With PBEsol, we obtain for Rb₂CaMgSb₂ (space group #115) (remark: doubtful) a hole effective mass mh* harmonically averaged over directions of 0.815 m0.

Calculations on CuC4N6 (space group P42/mnm) with SCAN+rVV10 yield a hole effective mass mh* harmonically averaged over directions of 2.236 m0 and a maximum local spin moment of 0.727 μ_B. Experiment gives CuC4N6 (Pnnm) an ordered moment of 1.05 μB (powder, for Cu).

With PBEsol, we obtain for SrGa₂PtO₆ (space group #148) a hole effective mass mh* harmonically averaged over directions of 2.237 m0, an isotropic shear modulus μ (Hill approximation) of 53.82 GPa, a polycrystalline Young's modulus (Hill) of 139.2 GPa, a single-crystal elastic constant C11 of 260.1 GPa and a single-crystal elastic constant C12 of 88.95 GPa.

With PBEsol, we obtain for KLi₂CuO₂ (space group #139) (remark: doubtful) a hole effective mass mh* harmonically averaged over directions of 2.232 m0.

With LDA, we obtain for InAlB₂N₄ (space group #121) (remark: doubtful) a hole effective mass mh* harmonically averaged over directions of 0.633 m0.

Calculations on C5H3I2N (space group Fmm2) (+1.5% uniaxial strain along [100]) with rVV10 yield a hole effective mass mh* harmonically averaged over directions of 0.963 m0, a strain energy of 0.186 meV atom⁻¹ and a tension-positive uniaxial stress of 0.246 GPa.

With optB86b-vdW, we obtain for Ga₂SSe₂ (space group #109) a hole effective mass mh* harmonically averaged over directions of 0.411 m0.

Calculations on LiNbIrIn (space group F-43m) with BEEF-vdW yield a hole effective mass mh* harmonically averaged over directions of 0.261 m0.

With r²SCAN+rVV10, we obtain for Fr₂LiTl₃Cl₆ (space group #38) a hole effective mass mh* harmonically averaged over directions of 0.815 m0.

With N12, we obtain for ZnY2GeN4 (space group I-42m) a hole effective mass mh* harmonically averaged over directions of 1.666 m0, an isotropic shear modulus μ (Hill approximation) of 35.12 GPa, a polycrystalline Young's modulus (Hill) of 96.41 GPa, a single-crystal elastic constant C11 of 160.9 GPa and a single-crystal elastic constant C12 of 107.7 GPa.

Calculations on ZnTlAs₃O₆ (space group #146) with HSE03 (remark: doubtful) yield a hole effective mass mh* harmonically averaged over directions of 1.206 m0.

With LDA, we obtain for SiC (space group P3m1) (+2% uniaxial strain along [1-100], other dimensions held) a hole effective mass mh* harmonically averaged over directions of 0.567 m0, a strain energy of 6.365 meV atom⁻¹ and a tension-positive uniaxial stress of 9.938 GPa. Measurements on unstrained SiC (6H, P63mc) find a hole mass of 1 m_e (single overall value).

With HSE06+D3, we obtain for As4Te3S3 (space group Cm) (-1.2% biaxial strain in the (001) plane) (remark: doubtful) a hole effective mass mh* harmonically averaged over directions of 0.602 m0.

Calculations on Zn3BiI3 (space group Pm) with r²SCAN+D3(BJ)-ATM yield a hole effective mass mh* harmonically averaged over directions of 0.159 m0.

With PBEsol, we obtain for Cd₂GeSiP₄ (space group #82) a hole effective mass mh* harmonically averaged over directions of 0.234 m0.

Calculations on AlGa3P2Sb2 (space group Pm) with r2SCAN yield a hole effective mass mh* harmonically averaged over directions of 0.194 m0 and a mixing enthalpy with respect to Pmc21 Al₂PSb and Pmc21 Ga₂PSb of 4.129 meV atom⁻¹.

Calculations on Na₂ZnF₄ (space group #139) with BLYP (remark: doubtful) yield a hole effective mass mh* harmonically averaged over directions of 1.348 m0.

With rVV10, we obtain for CS₂ (space group #60) a hole effective mass mh* harmonically averaged over directions of 1.010 m0.

Calculations on Ag₅Se₂Cl (space group #12) (+2.4% biaxial strain in the (001) plane) with r2SCAN yield a hole effective mass mh* harmonically averaged over directions of 0.713 m0, a strain energy of 6.069 meV atom⁻¹ and a mean biaxial stress (tension positive) of 1.907 GPa.

With PBEsol, we obtain for CsRbIn2O2 (space group Cm) a hole effective mass mh* harmonically averaged over directions of 1.041 m0, an isotropic shear modulus μ (Hill approximation) of 13.84 GPa, a polycrystalline Young's modulus (Hill) of 34.71 GPa, a νH of 0.254 and a longitudinal acoustic velocity (polycrystalline average) of 2.848 km s⁻¹.

With LDA, we obtain for AlBiO₃ (space group #12) a hole effective mass mh* harmonically averaged over directions of 1.814 m0.

Calculations on NbV₃O₁₀ (space group #6) with HSE06+D3(BJ) yield a hole effective mass mh* harmonically averaged over directions of 2.293 m0, an isotropic shear modulus μ (Hill approximation) of 44.33 GPa, a polycrystalline Young's modulus (Hill) of 115.9 GPa, a max. Γ phonon freq. (computed cell) of 1094 cm^-1, a νH of 0.307 and a longitudinal acoustic velocity (polycrystalline average) of 6.445 km s⁻¹.

With LDA, we obtain for Zn₆SSe₄Te (space group #156) a hole effective mass mh* harmonically averaged over directions of 0.273 m0.

Calculations on Ba4TeSe3 (space group R-3m) with TASK yield a hole effective mass mh* harmonically averaged over directions of 0.848 m0.